Computed values

crystal & symmetry & case & functional & remark & ΔH_f [eV atom⁻¹] & experiment \\
\hline
ScNbSe2 & P6_3/mmc, #194 & NM calculation & DFT (r2SCAN) & - & -1.20 & - \\
CdIn2SeS3 & Imm2, #44 & - & DFT (r2SCAN) & - & -0.78 & - \\
LiLa2Ru & Fm-3m & - & DFT (r2SCAN) & - & -0.11 & - \\
NaLaSe2 & R-3m, #166 & - & r2SCAN+rVV10 & - & -2.02 & - \\
K2PdF4 & P4/mmm, #123 & - & TPSS & doubtful: it includes the strain energy of another functional's geometry & -2.15 & - \\
Mg2SbI & P-3m1, #164 & - & r2SCAN+rVV10 & - & -0.73 & - \\
As2Se2S & P21/m & - & r2SCAN+rVV10 & - & -0.12 & - \\
Sr3PbTe4 & Pm-3m, #221 & - & PET-OMAD-S (machine-learned potential) & - & -1.40 & - \\
AuGaAl & P4/nmm, #129 & - & DFT (r2SCAN) & - & -0.36 & - \\
Ca2Si2I & P6_3/mmc, #194 & - & r2SCAN+rVV10 & - & -0.86 & - \\
KAgBi2S4 & R-3m, #166 & - & DFT (r2SCAN) & - & -0.62 & - \\
Li9Cr2F15 & Cm, #8 & - & r2SCAN+U & - & -3.13 & - \\
RbAgNi2F6 & R32 & - & DFT (r2SCAN) & - & -2.21 & - \\
MgGa2Te2Br2 & P3m1, #156 & - & r2SCAN+rVV10 & - & -0.95 & - \\
Cs2AlH5 & I4mm, #107 & - & DFT (r2SCAN) & - & -0.32 & - \\
Hg4AsI5 & Cmce, #64 & - & r2SCAN+rVV10 & - & -0.29 & - \\
LaCdSn & P6_3/mmc, #194 & - & DFT (r2SCAN) & - & -0.65 & - \\
Tl2HfSe3 & P2_1/m, #11 & - & r2SCAN+rVV10 & - & -1.03 & - \\
Fe2CoMn & Imm2, #44 & - & PET-OMat-S (machine-learned potential) & - & 0.04 & - \\
BaSrPd2H4 & P4/mmm, #123 & - & DFT (r2SCAN) & - & -0.57 & - \\
ErGa3 & Pm-3m, #221 & - & DFT (PBE) & - & -0.51 & formation enthalpy = -206.4 kJ/mol, or -0.5348 eV/atom (high-temperature direct synthesis calorimetry) \\
NaCl-type CaTe & - & - & DFT (LDA) & - & -1.70 & formation enthalpy = -263.6 kJ/mol (B1, 298.15 K) \\
PdPt2Au2Ag & Amm2, #38 & - & DFT (PBEsol) & - & 0.00 & - \\
NaBC2O6 & C2, #5 & - & hybrid DFT (HSE06) & - & -1.78 & - \\
SrPbSe2 & R-3m, #166 & - & r2SCAN+rVV10 & - & -1.51 & - \\
WO2F2 & Fmm2, #42 & - & DFT (r2SCAN) & - & -2.62 & - \\
Ti4Cd5N3 & P-3m1, #164 & - & DFT (r2SCAN) & - & -1.00 & - \\
Ga4Si3O8 & P-1, #2 & - & DFT (r2SCAN) & - & -2.06 & - \\
Be2(H2PO2)3(OH) & P1, #1 & - & DFT (PBE) & - & -1.38 & - \\
La2MgNiO6 & R-3, #148 & - & DFT (PBE) & - & -2.51 & - \\
Lu3O4Br & Cmcm, #63 & - & DFT (PBE) & - & -3.25 & - \\
Ba3In2P4 & C2/c, #15 & - & DFT (PBE) & - & -0.84 & - \\